Computed values

- villiaumite (NaF), at p = 3 GPa: DFT-PBEsol volume 12 Å^3/atom [experiment: NaF (Fm-3m) at ambient pressure: volume = 12.44 Å³/atom (303 K, diffraction)]
- Mn2(SO4)3 (P212121): r²SCAN+U crystal density 2.94 g/cc, formation energy ΔEcp relative to the most competing phases 21 meV atom⁻¹ [experiment: Mn2(SO4)3 (phase not stated): density = 3.24 g/cm³ (288 K)]
- Mn₅Br₈ (C2/m): r²SCAN+U maximum local magnetic moment 4.59 μ_B
- BaGa₂Se₄ (Cccm): r²SCAN+rVV10 electron effective mass for density of states calculations 0.37 mₑ, electron effective mass in the lightest direction 0.35 mₑ, electron effective mass in the heaviest direction 0.41 mₑ, energy separation to the next conduction band at the CBM 1.36 eV, density of states effective mass of holes mdh 2.42 mₑ, effective hole mass mh* along the direction of smallest mass 0.76 mₑ